Cs2HgSe2 in Pbam, on the r2SCAN+rVV10 structure / HSE06 with spin-orbit coupling / calculated minimum direct band gap: 2.85 eV [expt.: optical gap 3.0 eV (at an unstated temperature, by diffuse reflectance, on a powder)]
orthorhombic Bi<sub>2</sub>Ti<sub>2</sub>O<sub>7</sub> in Ima2, no. 46 / HSE06 / calculated minimum direct band gap: 3.97 eV / calculated band gap with SOC: 3.42 eV / calculated spin-orbit-corrected direct band-gap energy: 3.78 eV [expt.: Bi2Ti2O7 (Fd-3m): band gap 3.0 eV, band gap 2.9 eV (powder)]
Rb2Zn(SeO3)2 in R-3m / HSE06 / calculated minimum direct band gap: 6.07 eV / calculated band gap with SOC: 5.87 eV
4H-ZnSe / HSE06 / calculated minimum direct band gap: 2.44 eV / calculated band gap with SOC: 2.30 eV / calculated spin-orbit-corrected direct band-gap energy: 2.30 eV [expt.: ZnSe (F-43m): band gap 2.8 eV (0 K); ZnSe (sphalerite, F-43m): band gap 2.58 eV (at Γ)]
InClF2 in P42/mnm / HSE06 / calculated minimum direct band gap: 4.52 eV / calculated band gap with SOC: 4.29 eV
hexagonal KCuTe in P6<sub>3</sub>/mmc, no. 194 / HSE06 / calculated minimum direct band gap: 1.74 eV / calculated band gap with SOC: 1.56 eV
thallium lanthanum uranium sulfide (Tl3La3US8) in #166 / r²SCAN+rVV10 / calculated minimum direct band gap: 0.96 eV / calculated band gap with SOC: 0.77 eV
double perovskite LiNd<sub>2</sub>IrO<sub>6</sub> / HSE06 (remark: 4f levels left out) / calculated minimum direct band gap: 1.55 eV
demicheleite-(I) (BiSI) / r2SCAN / calculated minimum direct band gap: 2.18 eV [expt.: smallest direct gap 1.63 eV (room-temperature photoluminescence peak)]
monoclinic KCo<sub>2</sub>ScF<sub>8</sub> in C2/m, no. 12 / HSE06 / calculated minimum direct band gap: 5.38 eV
orthorhombic Ag<sub>2</sub>GaSbTe<sub>4</sub> in Fmm2, no. 42 / HSE06 / calculated minimum direct band gap: 0.36 eV / calculated band gap with SOC: 0.00 eV
rhombohedral CsMn(NO<sub>2</sub>)<sub>3</sub> in R3, no. 146 / r²SCAN+U / calculated minimum direct band gap: 2.72 eV